cubic magnesium oxide (MgO2) (space group Pa-3, no. 205), Cl_O, μi fixed by the host's decomposition phases / r2SCAN with HSE06 band edges / formation energy with Fermi level in mid gap: 3.62 eV
monoclinic Sr6TeSe3S2 (space group C2/m, no. 12) / r2SCAN+rVV10 / rms displacement along one axis at 0 K (Sr): 0.043 Å / rms displacement along one axis at 0 K (Te): 0.038 Å / rms displacement along one axis at 0 K (Se): 0.044 Å / rms displacement along one axis at 0 K (S): 0.056 Å
Be3TaN3 (space group P63/mmc) / r2SCAN / volume: 7.9 Å³ per atom
rhombohedral GaAl3BAs5 (space group R3m, no. 160) / r2SCAN / volume: 21.1 Å³ per atom
orthorhombic Sc4GaCSb (space group Cmcm, no. 63) / r2SCAN / states at the Fermi level per eV per atom of its element (Sc 3d): 0.14 / states at the Fermi level per eV per atom of its element (Ga 4s): 0.001 / states at the Fermi level per eV per atom of its element (Ga 4p): 0.060 / states at the Fermi level per eV per atom of its element (C 2p): 0.008 / states at the Fermi level per eV per atom of its element (Sb 5s): 0.001 / states at the Fermi level per eV per atom of its element (Sb 5p): 0.010
Al2PAs (space group I-42d) / PBEsol+D3(BJ) / hole mass (harmonic mean over directions): 0.296 m_e
rhombohedral sodium bismuth oxide (NaBiO3) (space group R3c, no. 161) / r2SCAN / formation energy: -1.23 eV per atom
orthorhombic AlO(OH) (space group Pmn21, no. 31) / revPBE / bulk modulus: 131 GPa; vs lab value: bulk modulus 152 GPa (powder, static compression)